C20H12Cl4N2 [P2_1/c, monoclinic] | r2SCAN+rVV10 shifted to the HSE06 gap | long-wavelength refractive index: 1.93 | high-frequency dielectric constant: 3.73 | n at 589 nm: 2.08 | long-wavelength refractive-index anisotropy: 0.581 | birefringence (λ = 589 nm): 0.825 | E_onset (direct absorption, α = 1/μm): 3.01 eV
Sc5SnS4 [I4/m, tetragonal] | DFT-r2SCAN | Fermi-level density of states: 0.44 per eV per atom
ScZr2Sn [Cmcm] | DFT-r2SCAN | average formation energy E_f for a vacancy set: 2.50 eV
Hf2Ge [I4/mcm, tetragonal], uniaxial strain ∥ [100]: +4.5% | rev-vdW-DF2 | strain energy: 24.13 meV atom⁻¹ | axial stress under uniaxial loading (tensile positive): 8.847 GPa
Cs2ZnTe2 [Ibam] | r2SCAN+rVV10 | density: 4.65 g/cm3 | energy above the convex hull of competing phases: -49 meV atom⁻¹ | E_coh: 2.73 eV atom⁻¹
Sc4SiS3 [I4/mmm, tetragonal] | DFT-r2SCAN | average volume per atom: 18.4 Å³ per atom
BiInIrO6 [P-31c, trigonal] | DFT-r2SCAN | Fermi-level density of states: 0.041 per eV per atom
La2Rh4PdAs3 [P-4m2, tetragonal] | DFT-r2SCAN | first-neighbor distance r(Rh–As): 2.36 Å | first-neighbor distance r(Rh–Pd): 2.61 Å | first-neighbor distance r(La–Rh): 3.11 Å
ordered K1.5Na0.5N2F [Cm, monoclinic] | DFT-PBEsol | lowest optical-branch frequency at the BZ center (negative for an imaginary mode): 86.36 cm⁻¹
TlSbSiSe4 [P2_1/m, monoclinic] | r2SCAN+rVV10 | hull distance: 35 meV atom⁻¹ | E_coh: 3.39 eV atom⁻¹ | density: 5.75 g/cm3 | E_form (SOC): -0.395 eV atom⁻¹
wolframite-type ZnWO4 | DFT-r2SCAN | average electronic dielectric constant: 4.90 | average total dielectric constant (electronic + ionic): 17.1 | average polar optical phonon (POP) energy: 67 meV | ⟨ħω_ph⟩: 47 meV; vs observed: static permittivity 15 (microwave permittivity)
KGdCuO3 (001) [C2/m, monoclinic] | DFT-r2SCAN | DFT-r2SCAN H2O adsorption energy: -1.20 eV